Computed values

Calculations on Ta2CoNi6 in C2/m with DFT (r2SCAN) yield an E above hull of 132 meV atom⁻¹, an atomisation energy per atom of 5.57 eV per atom, an electronic density of states at the Fermi level N(EF) of 0.72 per eV per atom, a band-structure Sommerfeld coefficient γ_band of 15.21 mJ/(mol K²), a crystallographic density Dx of 11.97 g/cc and a SOC-corrected formation energy of -0.176 eV per atom.
Calculations on Zr2Mn3Ru in Cmcm with DFT (r2SCAN) yield an E above hull of 43 meV atom⁻¹, an atomisation energy per atom of 4.84 eV per atom, an electronic density of states at the Fermi level N(EF) of 0.92 per eV per atom, a band-structure Sommerfeld coefficient γ_band of 13.02 mJ/(mol K²) and a crystallographic density Dx of 7.63 g/cc.
Calculations on Fe3Mg2O8 in C2/m, monoclinic with r2SCAN+U yield an E above hull of 155 meV atom⁻¹, an electronic density of states at the Fermi level N(EF) of 0.17 per eV per atom, a band-structure Sommerfeld coefficient γ_band of 5.2 mJ/(mol K²) and a crystallographic density Dx of 4.20 g/cc.
Calculations on HfMo5 in P4/mmm, tetragonal with PBEsol+DMFT yield a coefficient of the T-linear term in the electronic heat capacity of 7.356 mJ/(mol K²).
Calculations on Ni6Zn5Ge in Immm with DFT (r2SCAN) yield an E above hull of 0.0 meV atom⁻¹, an atomisation energy per atom of 3.52 eV per atom, an electronic density of states at the Fermi level N(EF) of 0.38 per eV per atom, a band-structure Sommerfeld coefficient γ_band of 10.7 mJ/(mol K²) and a crystallographic density Dx of 8.92 g/cc.
Calculations on Mg2RuZn in Imm2, orthorhombic with DFT (r2SCAN) yield an E above hull of 104 meV atom⁻¹, an atomisation energy per atom of 2.87 eV per atom, an electronic density of states at the Fermi level N(EF) of 0.46 per eV per atom, a band-structure Sommerfeld coefficient γ_band of 4.28 mJ/(mol K²) and a crystallographic density Dx of 5.70 g/cc.
Calculations on Sc5Zr3 in Pmn2_1, orthorhombic with DFT (r2SCAN) yield an E above hull of 18 meV atom⁻¹, an atomisation energy per atom of 4.64 eV per atom, an electronic density of states at the Fermi level N(EF) of 1.23 per eV per atom, a band-structure Sommerfeld coefficient γ_band of 23.20 mJ/(mol K²) and a crystallographic density Dx of 4.28 g/cc.
With DFT (r2SCAN), we obtain for Ba6InSr3 in P2_1/m, monoclinic an E above hull of 41 meV atom⁻¹, an atomisation energy per atom of 2.11 eV per atom, an electronic density of states at the Fermi level N(EF) of 0.71 per eV per atom, a band-structure Sommerfeld coefficient γ_band of 16.8 mJ/(mol K²) and a crystallographic density Dx of 3.39 g/cc.
With r2SCAN+rVV10, we obtain for CuSbSe2 in R3m, rhombohedral an E above hull of 131 meV atom⁻¹, an atomisation energy per atom of 3.20 eV per atom, an electronic density of states at the Fermi level N(EF) of 0.26 per eV per atom, a band-structure Sommerfeld coefficient γ_band of 2.48 mJ/(mol K²), a crystallographic density Dx of 6.11 g/cc and a SOC-corrected formation energy of -0.111 eV per atom. In the lab, CuSbSe2 (Pnma) shows a formation enthalpy of -98.49 kJ/mol (powder, 298 K, EMF).
Calculations on Ni2CuSn in Fm-3m (+2% uniaxial strain along [110]) with PBEsol+DMFT yield a coefficient of the T-linear term in the electronic heat capacity of 6.000 mJ/(mol K²).
With DFT (r2SCAN), we obtain for CeCm4N5 in R-3m, rhombohedral an E above hull of 0.0 meV atom⁻¹, an atomisation energy per atom of 5.90 eV per atom, an electronic density of states at the Fermi level N(EF) of 0.20 per eV per atom, a band-structure Sommerfeld coefficient γ_band of 0.58 ×10⁻⁴ k_B/K per atom, a crystallographic density Dx of 12.41 g/cc and a net magnetic moment of 27.48 μB per formula unit.
Calculations on AgBa4N in P2_1/c, monoclinic with DFT (r2SCAN) yield an E above hull of 44 meV atom⁻¹, an atomisation energy per atom of 2.98 eV per atom, an electronic density of states at the Fermi level N(EF) of 0.54 per eV per atom, a band-structure Sommerfeld coefficient γ_band of 7.68 mJ/(mol K²) and a crystallographic density Dx of 4.27 g/cc.
Calculations on wurtzite-derived N3PZn2 with DFT (r2SCAN) yield a mean atomic volume Vat (T = 300 K) of 10.55 Å3/atom, a density ρ at room temperature of 5.35 g/cc, a B_static of 195 GPa, a B(0 K) of 190 GPa, a B(300 K) of 188 GPa and an isobaric heat capacity at room temperature of 100.8 J/(mol K).
Calculations on Co7Ti in P-6m2, hexagonal with PBEsol+DMFT yield a coefficient of the T-linear term in the electronic heat capacity of 61.312 mJ/(mol K²).
With PBEsol+DMFT, we obtain for CsCl-type CoSi in Pm-3m (-0.75% biaxial strain in the (001) plane) a coefficient of the T-linear term in the electronic heat capacity of 6.602 mJ/(mol K²). Experimentally, CoSi (P213) has a Sommerfeld coefficient of 1 mJ/(mol K²) (at a low temperature, from the heat capacity, on a single crystal).
With r2SCAN+rVV10, we obtain for amorphous Si90Mg10 oxide (remark: a learned potential made the glass) a lattice vibrational entropy at room temperature of 1.71 k_B per atom and a zero-point energy of 103 meV atom⁻¹.
With DFT (r2SCAN), we obtain for Ag3GeP7 in P2_1/m, monoclinic a phonon contribution to the entropy (T = 50 K) of 37 J/(mol K), a phonon contribution to the entropy (T = 100 K) of 107 J/(mol K), a phonon contribution to the entropy (T = 200 K) of 227 J/(mol K), a phonon contribution to the entropy (T = 298 K) of 317 J/(mol K), a phonon contribution to the entropy (T = 600 K) of 495 J/(mol K) and a phonon contribution to the entropy (T = 1000 K) of 632 J/(mol K).
With DFT (PBEsol), we obtain for CaLaS2 in P4/mmm, tetragonal a S_298.15 of 121.96 J/(mol K).
Calculations on CTa3V3 in Fd-3m, cubic with first-order quasi-harmonic phonons in HSE06 (with r2SCAN's k-mesh correction) yield a HSE06 direction-averaged linear CTE at room temperature of 3.6 ppm/K, a mean linear thermal expansion coefficient from 300 to 1000 K calculated with HSE06 of 3.9 ppm/K, a mode-averaged Gruneisen parameter ⟨γ⟩ from HSE06 at room temperature of 1.03, a (∂P/∂T)_V at room temperature (HSE06) of 2.62 MPa/K, a KR (300 K, HSE06) of 240.7 GPa and a heat capacity at constant pressure at 300 K by HSE06 of 152.6 J/(mol K).
With DFT (r2SCAN), we obtain for BRh2 in Pnma, orthorhombic an E above hull of 83 meV atom⁻¹, an atomisation energy per atom of 5.92 eV per atom, an electronic density of states at the Fermi level N(EF) of 0.77 per eV per atom, a band-structure Sommerfeld coefficient γ_band of 5.43 mJ/(mol K²) and a crystallographic density Dx of 10.45 g/cc.
With r2SCAN+U, we obtain for Sr3AgFe2O8 in Pmm2 an E above hull of 24 meV atom⁻¹, an electronic density of states at the Fermi level N(EF) of 0.11 per eV per atom, a band-structure Sommerfeld coefficient γ_band of 3.6 mJ/(mol K²) and a crystallographic density Dx of 5.66 g/cc.
With DFT (r2SCAN), we obtain for Ag4SnZn2 in I4/mmm, tetragonal an E above hull of 117 meV atom⁻¹, an atomisation energy per atom of 2.44 eV per atom, an electronic density of states at the Fermi level N(EF) of 0.29 per eV per atom, a band-structure Sommerfeld coefficient γ_band of 4.76 mJ/(mol K²), a crystallographic density Dx of 8.92 g/cc and a SOC-corrected formation energy of 0.087 eV per atom.
Calculations on Ni2Sc5Sn in I4/mcm, tetragonal with DFT (r2SCAN) yield an E above hull of 31 meV atom⁻¹, an atomisation energy per atom of 4.56 eV per atom, an electronic density of states at the Fermi level N(EF) of 1.04 per eV per atom, a band-structure Sommerfeld coefficient γ_band of 19.68 mJ/(mol K²), a crystallographic density Dx of 4.76 g/cc and a SOC-corrected formation energy of -0.475 eV per atom.
Calculations on Au2C2Ti3 in R-3m, rhombohedral with r2SCAN, quasi-harmonic to first order, at constant pressure, with the electrons' part, if any yield a CP (r²SCAN, T = 300 K) of 144.9 J/(mol K).